First-principles data

When Ba<sub>2</sub>SrBr<sub>6</sub> (barium strontium bromide) (#189) is calculated with vdW-DF3-opt1, the C<sub>33</sub> is 48.27 GPa, the C<sub>44</sub> is 19.59 GPa, the ν<sub>H</sub> is 0.304, the longitudinal wave velocity of the polycrystalline aggregate is 3.389 km s⁻¹, the S-wave velocity of the polycrystalline material is 1.797 km s⁻¹ and the Θ<sub>D</sub> (elastic) is 189.8 K.

When B1 sodium iodide is calculated with r2SCANh, the C<sub>33</sub> is 35.2 GPa, the C<sub>44</sub> is 8.1 GPa and the C<sub>66</sub> is 8.1 GPa. When NaI (Fm-3m) is measured, the C44 is 7.36 GPa (rocksalt).

When hübnerite (manganese tungstate) is calculated with r2SCAN+U, the C<sub>33</sub> is 271 GPa, the C<sub>44</sub> is 64.7 GPa and the C<sub>66</sub> is 35.3 GPa.

When Hf3Sc3CoSb2 (P-62m) is calculated with SG4, the C<sub>33</sub> is 121.2 GPa, the C<sub>44</sub> is 71.00 GPa, the ν<sub>H</sub> is 0.283, the longitudinal wave velocity of the polycrystalline aggregate is 4.406 km s⁻¹, the S-wave velocity of the polycrystalline material is 2.424 km s⁻¹ and the Θ<sub>D</sub> (elastic) is 293.4 K.

When NaZr<sub>2</sub>BiTe<sub>2</sub> (sodium zirconium bismuth telluride) (#166) is calculated with PBEsol, the C<sub>33</sub> is 65.56 GPa, the C<sub>44</sub> is 27.95 GPa, the ν<sub>H</sub> is 0.304, the longitudinal wave velocity of the polycrystalline aggregate is 3.338 km s⁻¹, the S-wave velocity of the polycrystalline material is 1.771 km s⁻¹ and the Θ<sub>D</sub> (elastic) is 195.9 K.

When ordered Ta<sub>2</sub>Si<sub>0.25</sub>Ge<sub>0.75</sub> (#89) is calculated with PBEsol, the C<sub>33</sub> is 304.7 GPa, the C<sub>44</sub> is 126.8 GPa, the ν<sub>H</sub> is 0.295, the longitudinal wave velocity of the polycrystalline aggregate is 4.980 km s⁻¹, the S-wave velocity of the polycrystalline material is 2.683 km s⁻¹ and the Θ<sub>D</sub> (elastic) is 351.5 K.

We ran PBE0 on Bi2 Ge3 O9 (#176) and found that its C<sub>33</sub> is 63.4 GPa, its C<sub>44</sub> is 26.4 GPa and its C<sub>66</sub> is 44.5 GPa.

We ran BLYP on zinc-blende indium antimonide and found that its C<sub>33</sub> is 45.7 GPa, its C<sub>44</sub> is 23.3 GPa and its C<sub>66</sub> is 23.3 GPa. In experiments on it, the C44 is 30.2 GPa (single crystal, 300 K).

We ran vdW-DF2 on rock-salt vanadium nitride and found that its C<sub>33</sub> is 403 GPa, its C<sub>44</sub> is 114 GPa and its C<sub>66</sub> is 114 GPa. As measured, VN (cubic, Fm-3m) has a C44 of 138 GPa (epitaxial single-crystal film on MgO(001), 1.2 um thick, SAW velocity directional variation).

We ran B3LYP on zinc-blende cadmium sulphide and found that its C<sub>33</sub> is 68.3 GPa, its C<sub>44</sub> is 28.0 GPa and its C<sub>66</sub> is 28.0 GPa.

We ran PBEsol on ZrV<sub>3</sub>B<sub>8</sub> (zirconium vanadium boride) (#191) and found that its C<sub>33</sub> is 489.8 GPa, its C<sub>44</sub> is 250.7 GPa, its ν<sub>H</sub> is 0.160, its longitudinal wave velocity of the polycrystalline aggregate is 10.55 km s⁻¹, its S-wave velocity of the polycrystalline material is 6.714 km s⁻¹ and its Θ<sub>D</sub> (elastic) is 1088 K.